At the DFT-r2SCAN level, a (0001)-oriented Sc5Sn3Si surface [#193] (top layer half a plane of Sc2Si, then Sc3Sn3) shows a shift of the outer Sc atoms toward the vacuum, relative to the slab midplane of -0.13 angstrom and a shift of the outer Si atoms toward the vacuum, relative to the slab midplane of -0.37 angstrom.

At the r²SCAN+rVV10 level, BaS2 [#140] shows a calculated band gap of 1.73 eV. As measured, BaS2 (C2/c) has a band gap of 2.7 eV (film, 295 K, optical transmission).

At the DFT-r2SCAN level, NaH4F5 [#88] shows a V_zz(Na) of -0.189 ×10²¹ V/m², a η of the EFG at Na of 0.00, a Na NQCC (absolute value) of 0.474 MHz, a max. NQR freq. (Na) of 0.237 MHz, a V_zz(H) of 2.86 ×10²¹ V/m² and a η of the EFG at H of 0.01.

At the r²SCAN with spin–orbit coupling level, PbCl2-type ThS2 [#62] shows an electrical conductivity per relaxation time σ/τ of the undoped material at 900 K of 0.0013 ×10¹⁸ per Ω m s.

According to DFT-r2SCAN, PrZn2Al2 [#139] has a stiffness matrix element C11 of 151 GPa, a stiffness matrix element C12 of 35.8 GPa, a stiffness matrix element C13 of 64.1 GPa, a stiffness matrix element C33 of 130 GPa, a stiffness matrix element C44 of 71.9 GPa and a stiffness matrix element C66 of 60.7 GPa.

According to DFT-PBEsol, K2NaAg3Sb2 [#166] has a hole effective mass (harmonic mean over directions) of 0.572 mₑ, an elastic tensor component C11 of 42.59 GPa, an elastic tensor component C12 of 14.04 GPa, an elastic tensor component C13 of 12.50 GPa and an elastic tensor component C33 of 45.16 GPa.

According to DFT-HSE06, CsInI2 [#15] has a calculated band gap of 2.98 eV.

According to r²SCAN+rVV10, K3Sm2TbTe6 [#12] has a mean atomic volume of 35.7 A^3/atom.

According to DFT-r2SCAN, Ca3Ag4Ga4 [#71] has a shear elastic modulus of 24.2 GPa, a Young's modulus of elasticity of 63.4 GPa, a Poisson's ratio σ of 0.31, a ρ of 5.85 g cm⁻³, a bulk modulus B of 48.8 GPa and a universal anisotropy index A^U of 1.5.

According to DFT-r2SCAN, CdZn(SCN)4 [#82] has a V_zz(Cd) of 4.00 ×10²¹ V/m², a η of the EFG at Cd of 0.00, a V_zz(Zn) of 1.09 ×10²¹ V/m², a η of the EFG at Zn of 0.00, a Zn NQCC (absolute value) of 3.23 MHz and a max. NQR freq. (Zn) of 0.969 MHz.

According to DFT-r2SCAN, CrFe3B2 [#42] has a paramagnetic Curie–Weiss temperature of 1530 K.

At the DFT-r2SCAN level, the (Ca_La + La_Ca) defect complex in CaLaPt [#216] (charge: 0) shows a formation energy of a close antisite pair of -0.43 eV.